Computed values

Formula & Space group & Case & Theory & Remark & Result & experimental value \\
\hline
Mg-for-Ga substitution at the HfN(111)/GaN(0001) interface & - & 2.85×10¹⁴ per cm² & HSE06 & another sort of site lies lower; the cell has a built-in field; a lone dopant may differ; an idealized interface; the same calculation in r2SCAN failed its lab check on Si and Ge & n-type Schottky barrier ΦBn 2.00 eV; ΦBp 1.20 eV & - \\
monoclinic Pd₇Se₂(001)/tetragonal Pd₄Se(100) & - & - & r²SCAN+rVV10 & - & work of separation 2.91 J m⁻²; shortest interatomic distance across the interface 2.42 Å; contact potential Vc 0.244 eV & - \\
MnFeIr₆ & P4/mmm & - & PBEsol & - & average distance between Mn and its 12 nearest neighbours 2.653 Å; average distance between Fe and its 12 nearest neighbours 2.669 Å & - \\
GdCu₄Au & F4̄3m & - & r2SCAN & - & reflectance dip wavelength 740 nm; reflectance at the local minimum of the reflection spectrum 38 % & - \\
NbAs & I4₁md & - & PBEsol & - & V/N 17.2 Å³/atom & volume 17.39 Å³/atom (diffraction) \\
TlAg₂AsS₄ & I222 & - & r2SCAN & - & occupied As 4s band centre relative to the VBM -13.94 eV; number of 4p electrons per arsenic atom in filled states 2.7; number of 3p electrons per sulfur atom in filled states 4.6; occupied S 3p band centre relative to the VBM -3.51 eV & - \\
GeSeS & Pmm2 & - & r²SCAN+rVV10 & - & distance to the convex hull 50 meV/atom; cohesive energy 3.58 eV atom⁻¹; ρ 4.19 g/cm^3 & GeSeS (α): density 4 g/cm³ \\
α-Ti₃SiC₂ & - & - & r2SCAN & - & ε2^inter(0.5 eV) 22; ε2^inter(0.75 eV) 17; ε2^inter(1 eV) 21; ε2^inter(1.25 eV) 28; ε2^inter(1.5 eV) 26; ε2^inter(2 eV) 21 & - \\
AgInZrTe₃ & P2₁/m & - & r²SCAN+rVV10 & - & dE_g/dP -57.9 meV/GPa; calculated ∂Eg/∂(ln V) 1.84 eV; calculated dE_g^dir/d ln V 1.52 eV; bulk modulus B 31.7 GPa & - \\
V₄CrGa & C2/m & - & r2SCAN & - & bulk modulus K 123 GPa & - \\
KSr₃Ti₂Ta₂O₁₂ & P4̄m2 & - & r2SCAN & - & r.m.s. velocity on the Fermi surface 4.05 10⁵ m/s & - \\
In₄P₂AsSb & P4̄2m & - & PBEsol & - & bulk modulus K 56 GPa & - \\
Mg3Zn5S5Se3 & P3m1 & - & PBEsol & - & bulk modulus K 65 GPa & - \\
InSbP₂O₈ & C2/m & - & PBEsol & doubtful & reciprocal of the direction-averaged inverse hole effective mass 4.519 mₑ & - \\
AlCrTaO6 & P42nm & - & r²SCAN+U & - & site-projected magnetic moment of Cr 1.77 Bohr magnetons & - \\
Fe₁₃Ni₃ & Amm2 & - & r2SCAN & - & number of 3d electrons per iron atom in filled states 6.7; DOS-weighted average of E − EF over occupied Fe 3d states -2.70 eV; number of 3d electrons per nickel atom in filled states 8.7; DOS-weighted average of E − EF over occupied Ni 3d states -2.85 eV & - \\